## substitutional Ga on the Ge site at the GeO2/Ge(001) interface, 1.55×10¹⁴ cm⁻²
DFT-r2SCAN results
remark: includes band bending; an idealized interface; this method failed its lab check
ΔV_dopant (electron energy, GeO2 − Ge): 0.61 eV

## fluorite-type PtAl2 (Fm-3m)
PBEsol + spin-orbit coupling results
plasma frequency: 7.5 eV
root-mean-square Fermi velocity: 0.97 ×10⁶ m/s
spin-summed density of states at the Fermi energy: 0.40 per eV per atom
Eliashberg coupling constant λ: 0.40
transport e-ph coupling strength (λtr): 0.39
median phonon energy weighted by α_tr²F(ω)/ω: 14 meV

## rhombohedral RbIn2NpCl6 (R3, no. 146)
r²SCAN+U results
shortest Np–Cl bond length: 2.73 angstrom
shortest In–Cl bond length: 3.01 angstrom
shortest Rb–Cl bond length: 3.21 angstrom

## hexagonal Y3Mg3RhIrCu (P-6, no. 174)
DFT-r2SCAN results
remark: metallic, and in good metals electrons carry most of the heat
K/G: 2.60
speed of longitudinal sound waves: 4.45 km s⁻¹
shear wave velocity: 2.25 km s⁻¹
mean acoustic wave velocity: 2.52 km s⁻¹
Debye temperature: 273 K
minimum lattice thermal conductivity κ_min: 0.66 W/m·K

## tetragonal ScMnRu2 (P4/mmm, no. 123)
DFT-r2SCAN results
net magnetic moment μ: 0.74 μB/atom

## monoclinic C12H16CaCl2N4O4 (C2/c, no. 15)
r²SCAN+rVV10 results
shortest O–H bond length: 0.98 angstrom
shortest N–H bond length: 1.02 angstrom
shortest C–H bond length: 1.08 angstrom
shortest C–O bond length: 1.25 angstrom
shortest C–N bond length: 1.32 angstrom
minimum C–C interatomic distance: 1.39 angstrom

## theta-Ni2Si (P63/mmc)
DFT-r2SCAN results
current spin polarisation (positive for majority spin): 0.00 %
lowest plasma frequency ωp along any direction: 4.58 eV
maximum plasma frequency over all directions: 5.87 eV
resistivity–mean free path product: 8.3 10⁻¹⁶ Ω m²
best-axis ρλ product: 7.5 10⁻¹⁶ Ω m²
ρλ along the worst axis: 10.5 10⁻¹⁶ Ω m²

## rhombohedral CsNa2BiCl6 (R3, no. 146)
r²SCAN+rVV10 results
electron effective mass mn* (density of states): 1.2 m₀
effective density of states in the conduction band at 300 K: 3.3e+19 per cm³
energy separation between the two lowest conduction bands: 0.28 eV
effective mass of holes: 8.6 m₀
hole DOS effective mass: 13 m₀
Nv at 300 K: 1.2e+21 per cm³

## hexagonal Ba3PtIn3Sn2 (P-62m, no. 189)
DFT-r2SCAN results
CIELAB lightness L*: 78
a* coordinate in CIELAB color space: 3
CIE b*: 0.00
C*ab: 3

## rhombohedral CoPt3Al4 (R3, no. 146)
DFT-PBEsol results
D(E) averaged from about 0.2 eV below to about 0.2 eV above EF: 0.605 states/eV per atom

## tetragonal K2OsO2Cl4 (I4/mmm, no. 139)
DFT (LDA) results
volume per atom: 20.8 Å^3/atom
observed: volume = 23.76 Å³/atom (diffraction)

## PrMnGe (P4/nmm), (100) surface, 4.0 Å film
PBEsol+DMFT results
maximum dynamically screened moment of a d shell in the paramagnetic state: 3.053 Bohr magnetons
largest instantaneous d-shell magnetic moment: 3.323 Bohr magnetons